Computed values

1. Zr3B2N2 in P-6m2: r²SCAN formation enthalpy -1.5 eV per atom
2. rhombohedral IrCa2Si in R3m, No. 160: r2SCAN+rVV10 electric field gradient (EFG) Vzz at silicon nuclei 5.51 ×10²¹ V/m², asymmetry parameter η of the Si EFG tensor 0.00
3. monoclinic AlGaBAs3 in Cm, No. 8, neutral As vacancy (VAs) (site 2 of 3), 36 atoms per supercell: AM05 (remark: doubtful: the moment doesn't fit the electron count, so bands are partly filled on this k-mesh) total spin moment ms of the cell 0.664 Bohr magnetons, maximum local spin moment 0.108 Bohr magnetons
4. K2TeCl4I2 in I4/mmm, at 4.5 GPa: HSE theoretical minimum vertical band gap 2.592 eV
5. NiHg4 in Im-3m: r²SCAN L* (CIELAB colour) 80, CIE a* 3, b* (CIELAB color) 1, chroma (C*ab) 3
6. rhombohedral In4ScY2La in R-3m, No. 166: r²SCAN ωp 3.61 eV, root mean square (RMS) electron velocity on the Fermi surface 4.86 ×10⁵ m/s, figure of merit ρ0λ 21.6 ×10⁻¹⁶ Ω m², lowest Drude plasma frequency 3.60 eV, largest principal plasma frequency 3.62 eV, ρ0λ along the best axis 21.4 ×10⁻¹⁶ Ω m²
7. trigonal CaI2 in P-3m1, No. 164: r²SCAN non-SOC r2SCAN band gap 3.94 eV [measured: band gap 6.0 eV]
8. orthorhombic Na3KCl4 in Cmmm, No. 65: r2SCAN+rVV10 formation enthalpy -2.2 eV per atom
9. monoclinic Cd3NaRbO4 in Cm, No. 8: r2SCAN shifted to the HSE06 gap theoretical absorption onset relative to the band gap 0.03 eV, direct absorption onset at α = 10 μm⁻¹ 2.50 eV, absorption coefficient at 589 nm from direct transitions 5.3 per μm, maximum theoretical PV efficiency for a 0.5-micrometer-thick absorber (direct absorption only) 25.8 %
10. trirutile MgBi2O6, mobile holes (h⁺): HSE06 with spin–orbit coupling Seebeck coefficient S at T = 300 K and doping concentration 1e+18 cm⁻³ 554 μV/K, Seebeck coefficient S at T = 300 K and doping concentration 1e+19 cm⁻³ 357 μV/K, Seebeck coefficient S at T = 300 K and doping concentration 1e+20 cm⁻³ 173 μV/K
11. CsCuS4 in P212121, holes: r2SCAN with spin–orbit coupling (remark: The holes are so heavy that they may hop rather than move in bands, which the calculation assumes) Seebeck coefficient S at T = 900 K and doping concentration 1e+18 cm⁻³ 828 μV/K, Seebeck coefficient S at T = 900 K and doping concentration 1e+19 cm⁻³ 629 μV/K, Seebeck coefficient S at T = 900 K and doping concentration 1e+20 cm⁻³ 431 μV/K, Seebeck coefficient S at T = 900 K and doping concentration 1e+21 cm⁻³ 230 μV/K
12. Zr3N4(101) with a Ta(110) overlayer: r2SCAN+rVV10 with HSE06 band edges (remark: this method failed a lab check: a barrier's change between two metals on one substrate) n-type barrier height -0.05 eV, p-type barrier height 2.01 eV
13. tetragonal TiThO4(100) in I4_1/amd, No. 141: r²SCAN surface IP 7.0 eV
14. Mg5Se4S in R-3m: r²SCAN formation enthalpy -1.5 eV per atom
15. trigonal CrMgCsF6 in P312, No. 149: r2SCAN+U energy above the convex hull 17 meV per atom, density 3.44 g/cm3
16. Y2Ni2Sn in Immm: PBEsol with spin–orbit coupling energy below which phonons contribute half of the electrical resistivity at 77 K 12 meV
17. hexagonal In3RuLa2 in P6_3/mmc, No. 194: r²SCAN volume-normalised absorption cross-section of a small spherical particle in water over 400–700 nm 13 μm²/μm³, volume-normalised absorption cross-section of a small spherical particle in water over 700–1350 nm 4.5 μm²/μm³
18. cubic Zr2Lu2Se7 in Fd-3m, No. 227: SevenNet-l3i5 (machine-learned potential) longitudinal wave velocity of the polycrystalline aggregate 4.008 km s⁻¹, shear sound speed (polycrystalline) 1.797 km s⁻¹, Debye temperature from elastic constants 201.4 K
19. Ca2BiSb2 in Immm: MACE-MPA-0 (machine-learned potential) lowest zone-centre optic mode frequency (negative when imaginary) 56.92 cm-1
20. monoclinic KB5O9H2 in P2_1/c, No. 14: r²SCAN electron effective mass at 2° from the a axis 0.56 m_e, b-axis electron effective mass 0.57 m_e, effective electron mass at 2° to the ab-plane normal 0.66 m_e
21. CrW3S8 in P-6m2, at 300 K: r2SCAN+rVV10 (remark: metallic, and in good metals electrons carry most of the heat; the lattice part leaves out scattering by electrons, so may be too high) phonon thermal conductivity (κph) 110 W m-1 K-1, lattice thermal conductivity without isotope scattering 140 W m-1 K-1, lattice contribution to the thermal conductivity with 100 nm grains 29 W m-1 K-1, thermal diffusivity of the lattice 56 mm²/s, isochoric volumetric heat capacity 1.96 MJ/(m³ K), heat-capacity-weighted anharmonic phonon linewidth as a percentage of frequency 0.20
22. orthorhombic Al11Ta4Ti9 in Cmmm, No. 65: r²SCAN Weiss temperature 154 K
23. Cd4TeSeS2 in I-42m: r2SCAN+rVV10 energy above the convex hull 24 meV per atom, cohesion energy 2.76 eV per atom, density 5.33 g/cm3, ΔHf (incl. SOC) -0.676 eV per atom
24. Fe2Ge3 in R-3c: r²SCAN formation enthalpy 0.2 eV per atom
25. monoclinic Pu2AcCs3Te6 in C2/m, No. 12: r2SCAN+rVV10 ⟨V_Bader⟩(Cs) 41.2 Å^3, ⟨V_Bader⟩(Ac) 27.7 Å^3, ⟨V_Bader⟩(Pu) 24.0 Å^3, ⟨V_Bader⟩(Te) 51.5 Å^3
26. HfN in P63/mmc: r2SCAN, from the optical spectrum free-carrier plasma energy 4.19 eV [measured: HfN (Fm-3m): plasma energy 8.01 eV (film, 295 K, Drude-Lorentz fit to published optical spectra)]
27. La2Ni2ZnGa3 in Cmmm: r²SCAN L* (CIELAB colour) 76, CIE a* 1, b* (CIELAB color) 2, chroma (C*ab) 2
28. monoclinic IrNiLa2O6 in P2_1/c, No. 14: r²SCAN theoretical electronic band gap 0.0 eV
29. trigonal Cu2FeSr3O9 in P-3, No. 147, neutral Cu vacancy (VCu), 45 atoms per supercell: GGA-PBEsol near-Fermi-level density of states (DOS, window half-width ≈ 0.4 eV) 0.595 states/eV per atom, spin polarization near EF -20.09 %, total spin moment ms of the cell 13.1 Bohr magnetons, maximum local spin moment 2.146 Bohr magnetons
30. monoclinic Ga3Cu2Mg4 in C2/m, No. 12: r²SCAN width of the photon-energy range with hyperbolic dispersion 0.00 eV, average interband ε₂ between 800 and 2500 nm 49
31. Ba8ZnSn2 in C2/m: r²SCAN modulus of elasticity in shear 9.5 GPa, modulus of elasticity 23.5 GPa, Poisson's ratio σ 0.24, density 4.60 g/cm3, bulk modulus B 14.7 GPa, A^U 0.54
32. orthorhombic Ir4MnNb3 in Pmma, No. 51: r²SCAN 4d-projected electron count per Nb site in the occupied bands 4.2, niobium 4d band centre (filled states only, Fermi level at zero) -2.96 eV, 3d-projected electron count per Mn site in the occupied bands 5.5, manganese 3d band centre (filled states only, Fermi level at zero) -3.04 eV, 5d-projected electron count per Ir site in the occupied bands 7.9, iridium 5d band centre (filled states only, Fermi level at zero) -3.32 eV